* CrPS3 in P63, #173: DFT (PBE) energy of formation -0.4 eV/atom
* ZrNI in P4/nmm, #129: r²SCAN+rVV10 energy of formation -1.6 eV/atom
* Ti2B in I4/mcm: DFT (PBE) energy of formation -0.4 eV/atom
* NaBaOsH7 in C2221: DFT (PBEsol) energy of formation -0.4 eV/atom
* Tc3C in R-3m, #166: DFT (r2SCAN) energy of formation 0.1 eV/atom
* zincblende CdTe in F-43m, #216: DFT (r2SCAN) energy of formation -0.6 eV/atom; vs experiment: formation enthalpy -22.1 kcal/mol (zincblende)
* Au2HgP2 in Cmcm, #63: DFT (r2SCAN) energy of formation -0.2 eV/atom
* β-GaO(OH): r²SCAN+D4 energy of formation -1.8 eV/atom; vs experiment: GaO(OH) (Pnma): formation enthalpy -705.1 kJ/mol, or -1.827 eV/atom (powder, from solubility measurements and heat-capacity entropy)
* Y2FeC4 in Ibam, #72: DFT (r2SCAN) energy of formation -0.3 eV/atom
* CoAs6Te2 in P-62m, #189: DFT-LDA energy of formation 0.2 eV/atom
* WB3 in P-3m1, #164: DFT (r2SCAN) energy of formation -0.3 eV/atom
* Sr2(BN2)(N3) in R-3m, #166: DFT (PBEsol) energy of formation -0.8 eV/atom